First-principles data

| Formula | Space group | Case | experiment | Theory | Result |
|---|---|---|---|---|---|
| MnZr3N | Cmcm | - | - | r2SCAN+rVV10 | ρ_calc 6.64 g/cc; signed distance to the hull of all other phases (positive above) 33 meV/atom; energy of cohesion 6.12 eV/atom; total density of states (TDOS) at E_F 0.71 per eV per atom |
| AcLuS3 | Pnma | - | - | an independent-particle absorption spectrum (r2SCAN, shifted to HSE06's gap) | electronic contribution to the relative permittivity at the independent-particle level 6.36; independent-particle birefringence Δn in the long-wavelength limit 0.039; index of refraction n(λ → ∞) at the independent-particle level 2.52; polarization anisotropy of the absorption onset 0.18 eV; calculated absorption onset offset E_onset − E_g 1.47 eV |
| IrLaGe3 | I4mm | - | - | r2SCAN | ρ_calc 9.12 g/cc; signed distance to the hull of all other phases (positive above) -57 meV/atom; energy of cohesion 5.31 eV/atom; total density of states (TDOS) at E_F 0.28 per eV per atom |
| MoAl5 | P6322 | - | - | PET-OMAD-S (machine-learned potential) | c44 99.51 GPa; ν_H 0.205; polycrystalline longitudinal sound velocity 7.714 km s⁻¹; polycrystalline transverse sound velocity 4.701 km s⁻¹; Θ_D (elastic) 625.0 K |
| L12 Ir3Zr | Pm-3m | biaxially strained by -1.5% in the (001) plane | unstrained Ir3Zr (Pm-3m): volume = 15.29 Å³/atom (diffraction) | PET-OMAD-S (machine-learned potential) | mean atomic volume 15.0 Å3/atom |
| HfRh | Cmcm | - | - | PBE | bulk modulus B 170 GPa |
| V7As | Im-3m | - | - | PBEsol | E_form -0.19 eV/atom |
| Au2Ba3F4 | Cmmm | - | - | r2SCAN+rVV10 | E_form -3.02 eV/atom |
| Sr2Y3As3 | I4/mmm | - | - | r2SCAN+rVV10 | ρ_calc 4.35 g/cc; energy of cohesion 4.58 eV/atom |
| IrHfRb2O6 | Fm-3m | - | - | r2SCAN | mean atomic volume 13.2 Å3/atom |
| (001) Ni2RbP2 surface | I4/mmm | NSP calculation | - | PBE | surface energy 0.32 J/m2 |
| ordered BaSe0.5S0.5 | P4/mmm | - | - | HSE06@PBE | calculated bandgap energy 2.80 eV |